CdZn2Se3 (Cc), holes by HSE06+SOC -> highest power factor over relaxation time (300 K) 6.6 ×10¹⁰ W/(m K² s), highest power factor over relaxation time (600 K) 23 ×10¹⁰ W/(m K² s), highest power factor over relaxation time (900 K) 44 ×10¹⁰ W/(m K² s)
Ca$_6$CrRuN$_6$ (R3), helium interstitial by DFT-r2SCAN -> binding energy of one added He atom -0.62 eV, volume that one added He atom takes up 2.0 Å³
calcite CaCO$_3$ by evGW0@r²SCAN -> calculated smallest direct gap 8.757 eV
K$_3$Al$_4$(PO$_4$)$_2$F$_9$ (P2$_1$/m) by DFT-r2SCAN -> energy above hull 0.0 meV/atom, cohesive energy 5.38 eV/atom, density 2.98 g/cm³
TiCr$_2$Ni$_9$ (I4/mmm) by DFT-r2SCAN -> bulk modulus 197 GPa
half-Heusler TbNiSb, at 300 K by DFT-r2SCAN -> frequency below which heat is carried (50%) 74 cm-1, frequency below which heat is carried (90%) 142 cm-1
Zn$_2$SnSe$_4$ (I$\bar{4}$2m), at 300 K by r²SCAN+rVV10 -> frequency below which heat is carried in 100 nm grains (50%) 45 cm-1, frequency below which heat is carried in 100 nm grains (90%) 83 cm-1
Mg$_6$Se$_5$S (C2/m) by DFT-r2SCAN -> hole Frohlich coupling 2.29, hole polaron binding 95 meV, mean longitudinal polar phonon 40 meV
RbUSe$_2$Cl (P2$_1$/m) by r²SCAN+rVV10 -> cohesive energy 4.49 eV/atom, density 5.17 g/cm³, formation energy with spin-orbit coupling -1.791 eV/atom
GaSb/AlGaSb (Al content 12.5%) heterojunction on GaSb(110) by HSE06+SOC -> electron barrier from the first layer into the second 0.0697 eV, hole barrier from the first layer into the second 0.0506 eV, calculated first layer's gap 0.593 eV, calculated second layer's gap 0.714 eV
CoTi$_3$Sn$_2$(PO$_4$)$_6$ (P1) by r²SCAN+U -> nearest neighbours (P–O) 1.50 Å, nearest neighbours (Ti–O) 1.85 Å, nearest neighbours (Co–O) 2.01 Å, nearest neighbours (Sn–O) 2.17 Å
KCuZrSe$_3$ (Cmcm), electron carriers by HSE06+SOC -> highest power factor over relaxation time (300 K) 22 ×10¹⁰ W/(m K² s), highest power factor over relaxation time (600 K) 42 ×10¹⁰ W/(m K² s), highest power factor over relaxation time (900 K) 54 ×10¹⁰ W/(m K² s)
nissonite (Cu$_2$Mg$_2$(PO$_4$)$_2$(OH)$_2$·5H$_2$O) by r²SCAN+U+rVV10 -> formation energy -1.66 eV/atom
TaVGe (Imma) by DFT-PBEsol -> lowest optical phonon at the zone centre (negative if imaginary) 98.53 cm⁻¹
Pd$_3$P$_2$S$_8$ (P$\bar{3}$m1) by r²SCAN+rVV10 -> layer strain when freed -0.6 %, layer spacing in the crystal 7.24 Å, shortest contact between layers 3.53 Å
amorphous SnO2 by r²SCAN+rVV10 (remark: a learned potential made the glass) -> electronic dielectric constant 4.30, static dielectric constant 15.3
BaGa$_2$Si$_2$O$_8$ (C2/c), oxygen interstitial, in the growth that favours it most by r²SCAN with HSE06 band edges -> formation energy with Fermi level at valence band top (charge +2) 1.08 eV, formation energy with Fermi level at valence band top (charge +1) 1.41 eV, formation energy with Fermi level at valence band top (charge 0) 2.80 eV, formation energy with Fermi level at valence band top (charge -1) 5.80 eV, formation energy with Fermi level at valence band top (charge -2) 9.36 eV
SrPt3In3 (Pmmn) by DFT-r2SCAN -> formation energy -0.75 eV/atom
PdPtCu$_4$ (F$\bar{4}$3m) by DFT-r2SCAN -> colour CIELAB (L*) 84, colour CIELAB (a*) 2, colour CIELAB (b*) 0.00, colour CIELAB (C*) 2
MgPu$_2$I$_6$ (C2/m) by r²SCAN+rVV10 -> electron mass (along b) 4.8 m_e, electron mass (at 26° from [101]) 8.1 m_e
amorphous Al52Ti39Ba9 oxide by r²SCAN+rVV10 (remark: a learned potential made the glass) -> density 3.721 g/cm³, Young's modulus 119.895 GPa, mean coordination of the cations 5.251, mean bond length 2.013 Å, formation energy -3.281 eV/atom
Ca2Al2O5 (Fmmm), electrons by r²SCAN+SOC -> Seebeck coefficient at 300 K (doping 1e+18 per cm³) -399 μV/K, Seebeck coefficient at 300 K (doping 1e+19 per cm³) -209 μV/K, Seebeck coefficient at 300 K (doping 1e+20 per cm³) -67 μV/K
K2Ca2BiSb (P4mm) by r²SCAN+rVV10 -> energy above hull 11 meV/atom, cohesive energy 2.85 eV/atom, density 3.46 g/cm³, formation energy with spin-orbit coupling -0.909 eV/atom
Ba$_4$O$_3$ (P$\bar{4}$3m), oxygen-site carbon, in the growth that favours it most by r²SCAN+rVV10 with HSE06 band edges -> formation energy with Fermi level in mid gap 2.26 eV
amorphous Ge46As18Se36 by DFT-r2SCAN (remark: a learned potential made the glass) -> static dielectric constant 19.567
LiMgZnBeScSe$_5$ (Pm), ion: Mn2+ by a hybrid's calculation of manganese's light (HSE06 ΔSCF on r²SCAN+U's structure, scaled to measurement) -> energy of Mn²⁺'s emission 1.74 eV
Ba$_6$Sn$_2$OS (Fm$\bar{3}$m) by r²SCAN+rVV10 -> states at the Fermi level per eV per atom of its element (Ba 5d) 0.030, states at the Fermi level per eV per atom of its element (Sn 5s) 0.00, states at the Fermi level per eV per atom of its element (Sn 5p) 0.004, states at the Fermi level per eV per atom of its element (O 2p) 0.00, states at the Fermi level per eV per atom of its element (S 3p) 0.00
C$_{20}$H$_{16}$Br$_4$FeS$_8$Se$_8$ (P$\bar{1}$), -2.4% biaxial strain in the (010) plane by r²SCAN+D3(BJ) -> calculated band gap 0.00 eV
Y$_2$RhAuC (P4/mmm) by DFT-r2SCAN -> bulk modulus 123 GPa
Na$_2$Ni$_7$O$_{14}$ (P$\bar{1}$) by r²SCAN+U -> mean Bader charge (Na) 0.91 e, mean Bader charge (Ni) 1.51 e, mean Bader charge (O) -0.89 e
KTmS$_2$ (R$\bar{3}$m), electron carriers by r²SCAN+SOC -> Seebeck coefficient at 600 K (doping 1e+18 per cm³) -628 μV/K, Seebeck coefficient at 600 K (doping 1e+19 per cm³) -430 μV/K, Seebeck coefficient at 600 K (doping 1e+20 per cm³) -238 μV/K, Seebeck coefficient at 600 K (doping 1e+21 per cm³) -85 μV/K
ZrSnS$_2$Se$_2$ (P3m1), -1.2% biaxial strain in the (0001) plane by DFT (LDA) -> calculated smallest direct gap 1.125 eV